Computed values

Q: What does HSE06 hybrid DFT give for Cs5CuBi2 (R-3m)?
A: The computed smallest direct gap is 1.54 eV, the computed band gap with SOC is 0.88 eV and the computed min. direct gap (incl. SOC) is 1.17 eV.

Task: estimate the GW (G₀W₀@r2SCAN) result for benitoite-type KMgP3O9.
Answer: computed smallest direct gap 9.15 eV, quasiparticle weight at the valence band maximum 0.82 and quasiparticle renormalization factor Z at the CBM 0.88

Q: What does HSE06 hybrid DFT give for CsNa(SH)2 (I4/m)?
A: The computed smallest direct gap is 4.52 eV and the computed band gap with SOC is 4.40 eV.

Q: What does HSE06 hybrid DFT give for C6H12N2O7Te (P-1)?
A: The computed smallest direct gap is 4.24 eV, the computed band gap with SOC is 4.24 eV and the computed min. direct gap (incl. SOC) is 4.24 eV.

Q: What does HSE06 hybrid DFT give for SrYAgSe3 (Cmcm)?
A: The computed smallest direct gap is 2.41 eV and the computed band gap with SOC is 2.09 eV.

Q: What does GW (G₀W₀@r2SCAN) give for Ca3Bi2Te6 (R-3m)?
A: The computed smallest direct gap is 1.47 eV, the quasiparticle weight at the valence band maximum is 0.76, the quasiparticle renormalization factor Z at the CBM is 0.78, the computed band gap with SOC is 0.46 eV and the computed min. direct gap (incl. SOC) is 0.46 eV.

Task: estimate the r2SCAN meta-GGA result for FeSeS (Pmn2_1).
Answer: computed smallest direct gap 1.42 eV

Q: What does BEEF-vdW give for Ba2YInSe5 (Cmc21)?
A: The computed smallest direct gap is 1.17 eV.
In experiments on it, the band gap is 2.31 eV (powder, diffuse reflectance).

Task: estimate the HSE06 hybrid DFT result for KSrCeSbO6 (F-43m).
Answer: computed smallest direct gap 3.99 eV

Task: estimate the HSE06 hybrid DFT result for TlAg2PO4 (I222).
Answer: computed smallest direct gap 2.99 eV, computed band gap with SOC 2.69 eV and computed min. direct gap (incl. SOC) 2.89 eV

Task: estimate the HSE06 hybrid DFT result for AgAlBrCl3 (P1).
Answer: computed smallest direct gap 5.03 eV and computed band gap with SOC 4.83 eV

Q: What does HSE06 hybrid DFT give for vacancy-ordered double perovskite Cs2TeCl6?
A: The computed smallest direct gap is 3.52 eV.

Q: What does HSE06 hybrid DFT give for Mg3ZnTe4 (I-42m)?
A: The computed smallest direct gap is 2.98 eV and the computed band gap with SOC is 2.69 eV.

Task: estimate the HSE06 hybrid DFT result for K4AtBr3 (Cmmm).
Answer: computed smallest direct gap 4.44 eV, computed band gap with SOC 3.75 eV and computed min. direct gap (incl. SOC) 3.75 eV

Task: estimate the HSE06 hybrid DFT result for Mg5Te4S (P21).
Answer: computed smallest direct gap 3.42 eV and computed band gap with SOC 3.17 eV

Task: estimate the HSE06 hybrid DFT result for MnHfBr6 (P-31c).
Answer: computed smallest direct gap 3.89 eV and computed band gap with SOC 3.76 eV

Q: What does HSE06 hybrid DFT give for MgS (P63/m)?
A: The computed smallest direct gap is 4.69 eV and the computed band gap with SOC is 4.67 eV.

Q: What does LC-ωPBE give for elpasolite Cs2AgBiCl6 (on the r2SCAN+rVV10 structure)?
A: The computed smallest direct gap is 8.59 eV.

Q: What does HSE06 hybrid DFT give for Cs3BiV2O8 (P-3m1)?
A: The computed smallest direct gap is 4.77 eV, the computed band gap with SOC is 4.10 eV and the computed min. direct gap (incl. SOC) is 4.10 eV.

Q: What does r2SCAN+U give for Tl2MgCoF6 (Fm-3m)?
A: The computed smallest direct gap is 3.92 eV and the computed band gap with SOC is 3.88 eV.

Q: What does HSE06 hybrid DFT give for Ni2V2O7 (P2_1/c)?
A: The computed smallest direct gap is 3.84 eV.

Task: estimate the GW (G₀W₀@r2SCAN) result for YMoN3 (P2_1/m).
Answer: computed smallest direct gap 2.37 eV, quasiparticle weight at the valence band maximum 0.75, quasiparticle renormalization factor Z at the CBM 0.76, computed band gap with SOC 2.27 eV and computed min. direct gap (incl. SOC) 2.37 eV

Task: estimate the GW (G₀W₀@r2SCAN) result for Ba2LuTaO6 (Fm-3m).
Answer: computed smallest direct gap 5.56 eV, quasiparticle weight at the valence band maximum 0.76, quasiparticle renormalization factor Z at the CBM 0.83, computed band gap with SOC 5.32 eV and computed min. direct gap (incl. SOC) 5.32 eV

Task: estimate the HSE06 hybrid DFT result for C10H11NO2S (P-1).
Answer: computed smallest direct gap 4.57 eV and computed band gap with SOC 4.52 eV

Q: What does HSE06 hybrid DFT give for Cu2HfTeSe2 (C2/m)?
A: The computed smallest direct gap is 1.11 eV, the computed band gap with SOC is 0.75 eV and the computed min. direct gap (incl. SOC) is 1.03 eV.